{"formula": "Ba2NdAlO5", "sg": "P21, #4", "xc": "DFT-r2SCAN", "vibrational entropy (50 K) [J/(mol K)]": 29.7, "vibrational entropy (100 K) [J/(mol K)]": 82.8, "vibrational entropy (200 K) [J/(mol K)]": 172.8, "vibrational entropy (298 K) [J/(mol K)]": 241.2, "vibrational entropy (600 K) [J/(mol K)]": 381.6, "vibrational entropy (1000 K) [J/(mol K)]": 491.4}
{"formula": "Sr3Pd2Sb4", "sg": "C2/m, #12", "xc": "r²SCAN+rVV10", "energy above hull [meV/atom]": 36, "cohesive energy [eV/atom]": 3.82, "states at Fermi level [per eV per atom]": 0.35, "unenhanced Sommerfeld coefficient [mJ/(mol K²)]": 7.47, "density [g/cm³]": 6.26, "formation energy with spin-orbit coupling [eV/atom]": -0.939}
{"formula": "Hf2FeCo3", "sg": "P63/mmc", "xc": "PBEsol+DMFT", "electronic heat capacity coefficient γ [mJ/(mol K²)]": 46.332}
{"formula": "CaMgIn2", "sg": "Fm-3m", "xc": "DFT-r2SCAN", "energy above hull [meV/atom]": 70, "cohesive energy [eV/atom]": 2.52, "states at Fermi level [per eV per atom]": 0.28, "unenhanced Sommerfeld coefficient [mJ/(mol K²)]": 2.64, "density [g/cm³]": 4.85}
{"formula": "ordered Mg2IrSn0.5Ge0.5", "sg": "P-6m2, #187", "xc": "DFT-r2SCAN", "energy above hull [meV/atom]": 32, "cohesive energy [eV/atom]": 3.99, "states at Fermi level [per eV per atom]": 0.33, "unenhanced Sommerfeld coefficient [mJ/(mol K²)]": 3.08, "density [g/cm³]": 7.64, "formation energy with spin-orbit coupling [eV/atom]": -0.446}
{"formula": "V4CuAlC2", "sg": "P-6m2, #187", "xc": "DFT-r2SCAN", "energy above hull [meV/atom]": 86, "cohesive energy [eV/atom]": 5.61, "states at Fermi level [per eV per atom]": 0.59, "unenhanced Sommerfeld coefficient [mJ/(mol K²)]": 11.20, "density [g/cm³]": 5.71}
{"formula": "Sc5P2", "sg": "P-1, #2", "xc": "DFT-r2SCAN", "energy above hull [meV/atom]": 25, "cohesive energy [eV/atom]": 4.84, "states at Fermi level [per eV per atom]": 0.72, "unenhanced Sommerfeld coefficient [mJ/(mol K²)]": 11.97, "density [g/cm³]": 3.34}
{"formula": "IrInSn", "sg": "F-43m", "xc": "DFT-r2SCAN", "energy above hull [meV/atom]": 32, "cohesive energy [eV/atom]": 4.55, "states at Fermi level [per eV per atom]": 0.50, "unenhanced Sommerfeld coefficient [mJ/(mol K²)]": 3.51, "density [g/cm³]": 11.07, "formation energy with spin-orbit coupling [eV/atom]": -0.280}
{"formula": "TiPt8", "sg": "I4/mmm, #139", "xc": "DFT-r2SCAN", "vibrational entropy (50 K) [J/(mol K)]": 40.5, "vibrational entropy (100 K) [J/(mol K)]": 127.8, "vibrational entropy (200 K) [J/(mol K)]": 259.2, "vibrational entropy (298 K) [J/(mol K)]": 343.8, "vibrational entropy (600 K) [J/(mol K)]": 497.7, "vibrational entropy (1000 K) [J/(mol K)]": 612.0}
{"formula": "Ti3VRu2Si4", "sg": "Amm2", "case": "+1.5% uniaxial strain along [010]", "xc": "PBEsol+DMFT", "electronic heat capacity coefficient γ [mJ/(mol K²)]": 33.70}
{"formula": "HfInGa2", "sg": "I4/mmm, #139", "xc": "PET-MAD, harmonic, on a structure that the potential relaxed and DFT didn't", "ratio of the lowest phonon gap's upper edge to its lower (1 if there is no gap) by a learned potential": 1, "zero-point energy by a learned potential [meV per atom]": 22.8, "vibrational entropy at 298 K by a learned potential [J/(mol K)]": 161.2}
{"formula": "Bi2Cu2PuO4S2", "sg": "I4/mmm", "xc": "DFT-r2SCAN", "energy above hull [meV/atom]": 12, "cohesive energy [eV/atom]": 4.51, "states at Fermi level [per eV per atom]": 0.40, "unenhanced Sommerfeld coefficient [mJ/(mol K²)]": 10.3, "density [g/cm³]": 8.97, "formation energy with spin-orbit coupling [eV/atom]": -1.448}
{"formula": "Tb3Ir4Ge13", "sg": "Pm-3n, #223", "xc": "DFT-r2SCAN", "remark": "4f levels left out", "energy above hull [meV/atom]": 59, "states at Fermi level [per eV per atom]": 0.34, "unenhanced Sommerfeld coefficient [mJ/(mol K²)]": 16.0, "density [g/cm³]": 10.01, "formation energy with spin-orbit coupling [eV/atom]": -0.512}
{"formula": "NiAs-type VS", "sg": "P63/mmc, #194", "xc": "PBEsol+DMFT", "electronic heat capacity coefficient γ [mJ/(mol K²)]": 6.750}
{"formula": "2H-WS2", "sg": "P63/mmc, #194", "xc": "r²SCAN+rVV10", "volume at 300 K [Å³/atom]": 18.26, "density at 300 K [g/cm³]": 7.52, "static bulk modulus [GPa]": 41, "bulk modulus at 0 K [GPa]": 40, "bulk modulus at 300 K [GPa]": 38, "heat capacity at constant pressure at 300 K [J/(mol K)]": 63.3, "lab value": "volume = 17.68 Å³/atom (diffraction), density = 7.4 g/cm³, bulk modulus = 61 GPa, heat capacity = 15.188 cal/(mol K) (298 K)"}
{"formula": "Ni8Zn2Sn", "sg": "C2/m", "xc": "DFT-r2SCAN", "energy above hull [meV/atom]": 46, "cohesive energy [eV/atom]": 4.04, "states at Fermi level [per eV per atom]": 0.72, "unenhanced Sommerfeld coefficient [mJ/(mol K²)]": 18.8, "density [g/cm³]": 9.32, "formation energy with spin-orbit coupling [eV/atom]": -0.095}
{"formula": "MoSi", "sg": "P213, #198", "xc": "PBEsol+DMFT", "electronic heat capacity coefficient γ [mJ/(mol K²)]": 3.632}
{"formula": "ZrTi2N3", "sg": "I4/mmm, #139", "case": "-2.25% uniaxial strain along [110]", "xc": "PBEsol+DMFT", "electronic heat capacity coefficient γ [mJ/(mol K²)]": 6.420}
{"formula": "NbAg8", "sg": "I4/mmm, #139", "xc": "PBEsol+DMFT", "electronic heat capacity coefficient γ [mJ/(mol K²)]": 23.661}
{"formula": "NdNiGe2", "sg": "Cmcm, #63", "xc": "DFT-r2SCAN", "energy above hull [meV/atom]": 0.0, "states at Fermi level [per eV per atom]": 0.42, "unenhanced Sommerfeld coefficient [mJ/(mol K²)]": 3.96, "density [g/cm³]": 7.80}
{"formula": "BaCeNiSe4", "sg": "P21/m", "xc": "r²SCAN+rVV10", "energy above hull [meV/atom]": 53, "cohesive energy [eV/atom]": 4.75, "states at Fermi level [per eV per atom]": 0.53, "unenhanced Sommerfeld coefficient [mJ/(mol K²)]": 8.82, "density [g/cm³]": 5.94}
{"formula": "CaMgAuAl", "sg": "Cmc21, #36", "xc": "DFT-r2SCAN", "energy above hull [meV/atom]": 12, "cohesive energy [eV/atom]": 3.28, "states at Fermi level [per eV per atom]": 0.41, "unenhanced Sommerfeld coefficient [mJ/(mol K²)]": 3.92, "density [g/cm³]": 5.48, "formation energy with spin-orbit coupling [eV/atom]": -0.598}
{"formula": "AgIn2", "sg": "Fm-3m, #225", "xc": "DFT-r2SCAN", "mean linear thermal expansion coefficient at 300 K [10⁻⁶/K]": 22.92, "mean Grüneisen parameter at 300 K": 2.165, "heat capacity at constant pressure at 300 K [J/(mol K)]": 77.49, "entropy at 298.15 K [J/(mol K)]": 143.04}
{"formula": "VCr2", "sg": "I4/mmm, #139", "xc": "DFT-r2SCAN", "lowest optical phonon at the zone centre (negative if imaginary) [cm⁻¹]": 253.0, "mean linear thermal expansion coefficient at 300 K [10⁻⁶/K]": 6.276, "thermal expansion coefficient across the c axis at 300 K [10⁻⁶/K]": 6.275, "thermal expansion coefficient along the c axis at 300 K [10⁻⁶/K]": 6.279, "mean Grüneisen parameter at 300 K": 1.543, "heat capacity at constant pressure at 300 K [J/(mol K)]": 66.96}